{"formula": "cubic ZrTiTa12W2", "sg": "#202", "case": "uniaxial [110] strain of +2%", "xc": "CHGNet 0.3.0 (machine-learned potential)", "volume [Å³ per atom]": 18.5}
{"formula": "defect chalcopyrite cadmium aluminum selenide", "case": "using the MgAl2Se4 cell parameters", "xc": "PET-OMat-S (machine-learned potential)", "lowest optical phonon at the zone centre (negative if imaginary) [cm⁻¹]": 63.23}
{"formula": "In7As5S3", "sg": "R3m", "xc": "r2SCAN+rVV10", "formation energy [eV per atom]": -0.46}
{"formula": "trigonal YCuTe2", "sg": "#156", "case": "Te(i) defect, in the growth environment that most promotes this defect", "xc": "r2SCAN+rVV10 with HSE06 band edges", "remark": "further charges may be stable", "formation energy with Fermi level at valence band top (charge 0) [eV]": 2.56, "formation energy with Fermi level at valence band top (charge -1) [eV]": 4.04, "formation energy with Fermi level at valence band top (charge -2) [eV]": 4.96}
{"formula": "tetragonal ditantalum boride", "sg": "#140", "xc": "r²SCAN", "mean interband ε2 from 800 to 2500 nm": 28}
{"formula": "monoclinic Pb2YTaO6", "sg": "#12", "xc": "r²SCAN", "energy above hull [meV/atom]": 54, "cohesive energy [eV/atom]": 6.06, "density [g/cm³]": 9.01, "formation energy with spin-orbit coupling [eV/atom]": -2.517}
{"formula": "tetragonal InAsS4", "sg": "#82", "xc": "AFQMC", "cohesive energy [eV/atom]": 3.274}
{"formula": "RhAgSn4", "sg": "I4/mcm", "xc": "r²SCAN", "bulk modulus [GPa]": 83}
{"formula": "Ba3LaNb3O12", "sg": "R3m", "xc": "r2SCAN shifted to the HSE06 gap", "refractive index at long wavelengths": 2.18, "electronic permittivity": 4.77, "refractive index at 589 nm": 2.25, "birefringence at long wavelengths": 0.066, "birefringence at 589 nm": 0.071, "Abbe number": 26, "experimental value": "Ba3LaNb3O12 (phase not stated): refractive index = 2.27 (at 589 nm, middle principal value)"}
{"formula": "orthorhombic Ba2Pd3Ge5", "sg": "#72", "xc": "r²SCAN", "plasma frequency [eV]": 3.13, "rms Fermi velocity [×10⁵ m/s]": 4.28, "resistivity times mean free path [×10⁻¹⁶ Ω m²]": 23.2, "lowest plasma frequency [eV]": 2.66, "highest plasma frequency [eV]": 3.34, "resistivity times mean free path along best axis [×10⁻¹⁶ Ω m²]": 20.3}
{"formula": "rhombohedral Rb6PoO6", "sg": "#148", "xc": "r²SCAN", "electron mass (in the ab plane) [m_e]": 0.55, "electron mass (along c) [m_e]": 0.56}
{"formula": "tetragonal CaAcGaO4", "sg": "#107", "xc": "HISS+SOC", "calculated band gap [eV]": 5.45}
{"formula": "tetragonal Ti3WRh2", "sg": "#123", "xc": "r²SCAN", "interband ε2 (3 eV)": 18, "interband ε2 (5 eV)": 12}
{"formula": "triclinic S4At2O15", "sg": "#1", "xc": "r2SCAN+rVV10", "layer thickness between outermost nuclei [Å]": 3.08, "layer spacing in the crystal [Å]": 4.11, "shortest contact between layers [Å]": 2.75}
{"formula": "rhombohedral V4IrNi3", "sg": "#166", "case": "under 3 GPa", "xc": "MACE-MPA-0 (machine-learned potential)", "volume [Å³ per atom]": 12.7}
{"formula": "cubic Cd3GeN", "sg": "#221", "xc": "GGA-PBEsol", "volume [Å³ per atom]": 18.5}
{"formula": "monoclinic Li4MnIrO6", "sg": "#5", "xc": "r2SCAN+U shifted to the HSE06 gap", "refractive index at long wavelengths": 2.34, "electronic permittivity": 5.47, "refractive index at 589 nm": 2.46, "birefringence at long wavelengths": 0.285, "birefringence at 589 nm": 0.434, "onset of direct absorption at 1 per μm [eV]": 1.81}
{"formula": "monoclinic C10H10Cd2N4O10", "sg": "#14", "xc": "r2SCAN+rVV10", "electrons per atom (filled shells, N 2p)": 3.7, "band centre from the valence band top (filled shells, N 2p) [eV]": -5.04, "electrons per atom (filled shells, H 1s)": 0.5, "band centre from the valence band top (filled shells, H 1s) [eV]": -7.21}
{"formula": "Mn", "sg": "R-3m", "case": "-1% biaxial strain in the (0001) plane", "xc": "PET-OMAD-S (machine-learned potential)", "volume [Å³ per atom]": 10.2, "experimental value": "unstrained Mn (I-43m): volume = 12.21 Å³/atom (298 K, diffraction)"}
{"formula": "tetragonal MgAg2SiTe4", "sg": "#121", "xc": "GGA-PBEsol", "volume [Å³ per atom]": 30.4}
{"formula": "Mn2Ni4Zn3", "sg": "C2/m", "xc": "AM05", "density of states within about 0.2 eV of the Fermi level [states/eV per atom]": 0.523, "spin polarisation near the Fermi level [%]": 8.97, "largest spin moment on one atom [μB]": 3.021}
{"formula": "orthorhombic Ba3SrS4", "sg": "#65", "case": "T = 300 K", "xc": "r2SCAN+rVV10", "cubic forces at classical thermal displacements percent of harmonic": 19, "four phonon percent of heat carrying phonons scattering": 7, "tunnelling percent of conductivity": 2}
{"formula": "monoclinic OsAsSe", "sg": "#14", "xc": "r²SCAN", "mean Bader basin volume (Os) [Å³]": 17.0, "mean Bader basin volume (As) [Å³]": 17.6, "mean Bader basin volume (Se) [Å³]": 18.9}
{"formula": "tetragonal InSn3", "sg": "#122", "xc": "rVV10", "formation energy [eV per atom]": 0.03}